crystal & space group & functional & result & observed \\
\hline
NiIrGe$_{2}$ & Pmc2$_{1}$ & r2SCAN & unit cell dimension a 3.527 Å; b 6.022 Å; c-axis length 5.453 Å & - \\
ZnCoRuTa & F$\bar{4}$3m & r2SCAN & unit cell dimension a 6.010 Å; crystal density 12.43 g/cm³; avg. NN distance r$_{NN}$ 2.603 Å & - \\
α-Bi$_{2}$SeO$_{5}$ & - & r²SCAN+D3(BJ) & unit cell dimension a 11.33 Å; b 16.28 Å; c-axis length 5.483 Å & a = 11.425, b = 16.244, c = 5.487 Å (293 K, diffraction, on the paper's own axes) \\
GaRh$_{2}$CaSi & I4mm & r2SCAN & unit cell dimension a 4.150 Å; c-axis length 10.08 Å; crystal density 6.574 g/cm³; avg. NN distance r$_{NN}$ 2.538 Å; smallest interatomic separation 2.342 Å & - \\